Simulation summary

With r2SCAN, we obtain for the neutral v_O defect in larnite (Ca2SiO4) (in the oxygen-rich limit, 4e position at fractional coordinates 0.28, 0.51, 0.06) a formation energy without structural relaxation of 6.31 eV and a ΔM_tot of 0.0 Bohr magnetons. Calculations on cubic C (No. 227) with GFN1-xTB (tight binding) yield an isotropic aggregate V_P of 18.36 km s⁻¹, an aggregate shear-wave velocity V_S of 11.91 km s⁻¹ and a θ_D from elastic constants of 2195 K. Measurements on C (Fd-3m) find a longitudinal speed of sound of 18000 m/s (diamond, average value), a transverse speed of sound of 12.35 km/s (295 K, Voigt-Reuss-Hill average of measured elastic constants) and a Debye temperature of 1860 K (diamond, approximate). With HSE06 with spin–orbit coupling, we obtain for p-type conduction in tetragonal Ag2MgGeTe4 (No. 121) a maximum PF/τ at 300 K of 5.2 ×10¹⁰ W/(m K² s), a maximum PF/τ at 600 K of 21 ×10¹⁰ W/(m K² s) and a maximum PF/τ at 900 K of 40 ×10¹⁰ W/(m K² s). Calculations on cubic Ra2CdNpO6 (No. 225) with r2SCAN yield an atomic volume of 16.4 Å³/atom. With r2SCAN+rVV10, we obtain for monoclinic Nb2WSe2S4 (No. 8) an E_exf per unit area of 23.9 meV/Å², a layer exfoliation energy (ΔE_exf) of 76 meV/atom, an exfoliation energy for a more favorable stacking order of 24.5 meV/Å², a N(E_F) of the monolayer of 0.61 per eV per atom and an electrostatic potential step across the monolayer of 0.23 eV. With r2SCAN, we obtain for cubic La4AgGa12 (No. 229) an unscreened Drude plasma energy of 4.02 eV, a lowest plasmon excitation energy of 13.28 eV, a LSPR quality factor −ε′/ε″ (λ = 633 nm) of 0.28, a solar absorptivity of the opaque material of 31 %, a daylight transmission at 10 nm thickness of 15 % and an interband ε_2 averaged over 800–2500 nm of 58. With r2SCAN+rVV10, we obtain for yttrium zirconium oxide glass (Y0.56Zr0.44O1.72) (remark: a learned potential made the glass) a dens. of 5.274 g/cm^3, an elastic modulus (E) of 119.368 GPa, an average cation coordination of 6.431, a mean bond length of 2.228 Å and an E_form of -3.762 eV/atom. With LDA, we obtain for tetragonal Ba2AgLiTe2F2 (No. 115) a theoretical band gap E_g of 1.81 eV. Calculations on orthorhombic Nb5Ir7 (No. 25) with r2SCAN yield an atomic volume of 15.6 Å³/atom. Calculations on holes in BaHfSi3O9 (P-6c2) with r2SCAN with spin–orbit coupling yield a Seebeck coefficient α for a doping density of 1e+18/cm³ at 600 K of 766 μV/K, a Seebeck coefficient α for a doping density of 1e+19/cm³ at 600 K of 568 μV/K, a Seebeck coefficient α for a doping density of 1e+20/cm³ at 600 K of 370 μV/K and a Seebeck coefficient α for a doping density of 1e+21/cm³ at 600 K of 175 μV/K. Calculations on triclinic Bi2FeTiO6 (No. 1) with r2SCAN+U yield a mean Bi Bader volume of 18.0 Å3, a mean Fe Bader volume of 9.7 Å3, a mean Ti Bader volume of 7.0 Å3 and a mean O Bader volume of 12.8 Å3. Calculations on orthorhombic Ca2HfS4(201) surface (No. 65) (terminated by S over Ca2HfS2, from the bulk band edges) with HSE06 yield a surface electron affinity of 3.17 eV. Calculations on monoclinic Mg2TlAl2 (No. 10) with PBEsol yield an atomic volume of 20.7 Å³/atom. With r2SCAN, we obtain for CaCu5-type NdPt5 a hyperbolic bandwidth of 0.00 eV and an interband ε_2 averaged over 800–2500 nm of 43. Calculations on cubic Ti6ZnSn (No. 200) with r2SCAN yield an electronic DOS at the Fermi energy of 1.06 per eV per atom. With r2SCAN, we obtain for monoclinic LaCu6 a real dielectric function ε_1(633 nm) of -7.2 and an imaginary part of the relative permittivity at 633 nm of 16. Calculations on orthorhombic Sr2SiO4 (No. 70) with r2SCAN yield an average Sr vibrational frequency ω_av of 144 cm-1, an average Si vibrational frequency ω_av of 574 cm-1 and an average O vibrational frequency ω_av of 444 cm-1. Calculations on C26H36Cd2N2S6 (P-1) with r2SCAN+rVV10 yield a distance to the convex hull of 146 meV/atom, a cohesive energy E_c of 4.46 eV/atom and a crystallographic density D_x of 1.66 g/cm^3. With r2SCAN with spin–orbit coupling, we obtain for CuMgO2 (I41/amd) a Cu orbital magnetic moment (spin quantization axis along c) of 0.076 Bohr magnetons, an O orbital magnetic moment (spin quantization axis along c) of -0.003 Bohr magnetons, an orbital moment μ_L of Cu for spins parallel to the a axis of 0.025 Bohr magnetons and an orbital moment μ_L of O for spins parallel to the a axis of -0.001 Bohr magnetons. Calculations on VCrC (P3m1) with r2SCAN yield a crystallographic density D_x of 6.259 g/cm^3, a length of lattice vector a of 2.851 Å, a lattice parameter c of 4.331 Å and an average distance from the V site to its 3 nearest neighbors of 2.005 Å. Calculations on tetragonal Ga5Al (No. 140) with r2SCAN yield a 4s-projected local density of states at the Fermi level per eV per gallium atom of 0.11, a 4p-projected local density of states at the Fermi level per eV per gallium atom of 0.27 and a 3p-projected local density of states at the Fermi level per eV per aluminum atom of 0.18. With HSE06, we obtain for V on Mg's site in Rb2Mg5As4 (Cmcm) (site 8f at 0 0.36 0.61) an ε(+/0) − E_v of 0.81 eV, a donor ionization energy (+/0) of 1.29 eV, an acceptor ionization energy (0/-) of 2.03 eV and an E_c − ε(0/-) of 0.07 eV. With r2SCAN+rVV10, we obtain for Pm-3m ScPt(111) on I4/mmm Bi2O2Te(101) (remark: this method failed a lab check: work of separation) an ideal work of separation of 2.22 J m⁻². Calculations on orthorhombic Mg3TeS2 (No. 36) with HSE06 yield a theoretical band gap E_g of 3.76 eV. Calculations on LiMn3Cl8 (C2/m) with r2SCAN+U+rVV10 yield an electronic DOS at the Fermi energy of 0.41 per eV per atom. Calculations on Ca2Rh (Fm-3m) with r2SCAN yield a modulus of rigidity (G) of 15.3 GPa, an elastic modulus (E) of 41.0 GPa, a Poisson's ratio of 0.34, a crystallographic density D_x of 3.74 g/cm^3, a bulk modulus (K) of 42.9 GPa and an A_U of 4.6. With r2SCAN with HSE06's shift, we obtain for gallium zinc oxide glass (Ga0.75Zn0.25O1.375) (remark: a learned potential made the glass) an optical constant n at 633 nm of 1.907. With r2SCAN with HSE06 band edges, we obtain for the Cl_O defect in monoclinic Ge(SeO3)2 (No. 14) (4e position (0.29, 0.71, 0.59), grown under conditions most conducive to this defect) a ΔH_f (E_F = E_VBM + E_g/2) of 2.48 eV. Calculations on Fe2TiO4 (Imma) with HSE06 yield a magnetic moment per atom of 0.00 μ_B/atom. As measured, Fe2TiO4 (spinel, Fd-3m) has a saturation moment per atom of 0.0514 μB. With r2SCAN, we obtain for orthorhombic TiZnAl (No. 74) (remark: metallic, and in good metals electrons carry most of the heat) a Pugh's ratio B/G of 1.32, a longitudinal sound velocity v_L of 6.85 km s⁻¹, a transverse sound velocity of 4.21 km s⁻¹, a mean sound velocity v_m of 4.64 km s⁻¹, a characteristic Debye temperature Θ of 558 K and a minimum lattice thermal conductivity κ_min of 1.4 W m-1 K-1. With r2SCAN+rVV10, we obtain for monoclinic C16H12ClNO2S (No. 9) a hole effective mass along [010] of 3.3 m0 and a hole eff. mass (4° from c) of 37 m0. With r2SCAN+SOC, we obtain for MoPd7 (I4/mmm) a density of states within about 0.2 eV of the Fermi energy of 0.841 states/eV per atom.